Calculated properties

Within r²SCAN, ZnGa2SnN4 in Pc is found to have a volume per atom of 12 Å³/atom.
orthorhombic Cs₃N₂Pr in Pbcn, No. 60 (no spin) was studied in r²SCAN, where its volume per atom equals 30 Å³/atom.
K2CuBi in Cmcm was studied in r²SCAN, where its volume per atom equals 34 Å³/atom.
Within r²SCAN, tetragonal LaMg₃Y₂ in P4/mmm, No. 123 is found to have a volume per atom of 29 Å³/atom.
Within r²SCAN, tetragonal Cu₂In₂Pd₂TiZr in P4̄m2, No. 115 is found to have a volume per atom of 16 Å³/atom.
Within LDA, tetragonal Al₂CoLaZn in P4/mmm, No. 123 is found to have a volume per atom of 18 Å³/atom.
Within PET-OMat-S (machine-learned potential), tetragonal C₂Hf₃N₂Nb in P4/mmm, No. 123 is found to have a volume per atom of 12 Å³/atom.
Nb4Se3S in P-6m2 was studied in HSE12s+SOC, where its volume per atom equals 17 Å³/atom.
Within r2SCAN0, tetragonal CaO₂Sr in P4/mmm, No. 123 is found to have a volume per atom of 15 Å³/atom.
Within r2SCAN+D3(BJ), monoclinic C₂₂H₁₂S₂ in P2₁, No. 4 (at 6 GPa) is found to have a volume per atom of 8 Å³/atom. As measured, C22H12S2 (P21) at ambient pressure has a volume of 10.66 Å³/atom (293 K, diffraction).
orthorhombic Ba₂Mg₃O₅ in Pmmn, No. 59 was studied in r2SCAN+rVV10, where its volume per atom equals 14 Å³/atom.
Within HISS+SOC, tetragonal Al₃NiPtRh in P4mm, No. 99 (+2.4% uniaxial strain along [110]) is found to have a volume per atom of 13 Å³/atom.
monoclinic C₂OSc₆ in C2/m, No. 12 was studied in r²SCAN, where its volume per atom equals 17 Å³/atom.
alpha-SnS in Pnma (+1.5% biaxial strain in the (001) plane) was studied in HISS, where its volume per atom equals 26 Å³/atom. In the lab, unstrained SnS (Pnma) shows a volume of 24.54 Å³/atom (diffraction).
Within r²SCAN, orthorhombic AgCd₂GaS₄ in Pmn2₁, No. 31 is found to have a volume per atom of 23 Å³/atom. Experiment gives AgCd2GaS4 (Pmn21) a volume of 23.30 Å³/atom (293 K, diffraction).
Within r²SCAN, cubic Ag₆Mg₉Sb₈ in F4̄3m, No. 216 is found to have a volume per atom of 26 Å³/atom.